DFT (r2SCAN) predicts that L12 NiPd3 has a volume of 14.0 Å³ per atom.
DFT (r2SCAN) gives Li2O2Sr [#164] an E_f of -2.31 eV atom⁻¹.
DFT (r2SCAN) gives B5Mg2Mo [#38] (ISPIN = 1) a crystallographic density D_x of 4.08 g/cc, a cohesive energy per atom of 5.03 eV atom⁻¹ and a N(E_F) of 0.25 per eV per atom.
DD-r²SCANH with spin-orbit coupling predicts that 1T-tin diselenide [#164] has a computed bandgap energy of 1.18 eV. Experiment gives SnSe2 (P-3m1) an optical gap of 1.21 eV (300 K, piezoreflectance).
GW (G0W0 from PBE) gives γ-copper(I) bromide (at 2 GPa) a computed bandgap energy of 1.38 eV. Experiment gives CuBr (F-43m) at ambient pressure a band gap of 3.08 eV.
DFT (r2SCAN) gives AcFe5As3 [P21/m] an E_f of -0.32 eV atom⁻¹.
VASP (PBEsol) gives 900 °C-grown Ge with 10^18/cm³ Cd doping a log₁₀ of the hole density in cm⁻³ of 18.82, a decimal logarithm of the solubility in atoms per cubic centimetre of 18.97 and a dopant chemical potential relative to saturation of -0.254 eV.
hybrid DFT (HSE06) gives PbClF (lead chlorofluoride) [#62] a high-frequency dielectric constant of 3.92, a lowest optical phonon frequency of 30 1/cm and a highest phonon frequency of 343 1/cm.
DFT-PBEsol predicts that NaP2Sn2 [#166] has a resistivity of a square wire of width 8 nm at 300 K of 102.0 μΩ cm.
DFT (r2SCAN) predicts that CuNiPt2 [#123] has a volume of 13.3 Å³ per atom.
r²SCAN+rVV10 gives ordered Ta0.5Nb0.5Te3 [#6] a net spin moment of 0.00 μB/atom.
WC gives 2H-copper gallium oxide [#194] a computed bandgap energy of 0.81 eV. When CuGaO2 (delafossite) is measured, the optical gap is 3.6 eV (direct absorption edge).